Cl₂MgS₂Ti [P-3m1]
functional: rev-vdW-DF2
density: 2.77 g/cm³
energy above competing phases: 27 meV/atom

Ag₆AuSn [P-6m2]
functional: r2SCAN meta-GGA
interband ε2 (3 eV): 4.8
interband ε2 (5 eV): 4.0

film of CuAlTe₂(110) on AlInAs₂(112) [zincblende (110)], fit 2
functional: r²SCAN+rVV10
remark: not checked against measurements
valence offset (film less substrate): 0.45 eV
conduction offset (film less substrate): 0.89 eV

BMg₃N₃ [P6₃/mmc], biaxial ε_∥ = -1.5%, (0001) plane
functional: PET-MAD-S 1.6 (machine-learned potential)
remark: without LO-TO splitting
highest zone-center phonon frequency: 1803 cm-1

hexagonal BaTiS3 [P63/mmc], (10-11) surface, ending in half a plane of S over Ti and, on the other side, ending in half a plane of S over BaS
functional: r2SCAN meta-GGA
mean surface energy: 0.42 J/m²
mean tensile surface stress averaged over directions: 0.6 N/m

CHf₃Zr₃ [P1]
functional: r²SCAN+SOC
calculated band gap: 0.00 eV

ordered RbI₀.₇₅Br₀.₂₅ [Cmmm]
functional: HSE06 hybrid DFT
calculated least direct gap: 4.87 eV
calculated band gap with spin-orbit coupling: 4.56 eV
calculated least direct gap with spin-orbit coupling: 4.56 eV

Cl₆CrKSc [C2/c]
functional: r²SCAN+U+rVV10
hole mass (at 6° from a): 32 m_e
hole mass (along b): 37 m_e

AuNiS₂ [R-3m]
functional: r2SCAN meta-GGA
density: 7.54 g/cm³
energy above competing phases: -2 meV/atom
cohesive energy: 3.83 eV/atom
states at Fermi level: 0.38 per eV per atom

Ba₄NP [P2/m]
functional: r2SCAN meta-GGA
volume: 43.1 Å³/atom

Eu₃S₄ [I-43d]
functional: r2SCAN meta-GGA
volume: 22.5 Å³/atom
experimental value: volume 20.52 Å³/atom (diffraction)

BeCe₃CrS₇(10-11) surface [P6₃], outermost layer S, subsurface Be, a half-occupied layer of S, S and Ce, from the bulk band edges
functional: r2SCAN meta-GGA
surface electron affinity: 4.33 eV

FGaPt₂Se₅ [Cmc2₁]
functional: r²SCAN+rVV10
formation energy: -0.83 eV/atom

Ba₃Ge₃Zn₂ [Cmcm]
functional: r2SCAN meta-GGA
field gradient Vzz (Zn): -2.89 ×10²¹ V/m²
field gradient's asymmetry (Zn): 0.25
quadrupole coupling size (Zn): 8.52 MHz
highest NQR line (Zn): 2.53 MHz

Ba₇F₈In₂Se₆ [C2/m]
functional: HSE06 hybrid DFT
calculated band gap: 2.17 eV

MgGa2TiO6 [R3], holes
functional: HSE06+SOC
highest power factor over relaxation time (300 K): 21 ×10¹⁰ W/(m K² s)
highest power factor over relaxation time (600 K): 40 ×10¹⁰ W/(m K² s)
highest power factor over relaxation time (900 K): 44 ×10¹⁰ W/(m K² s)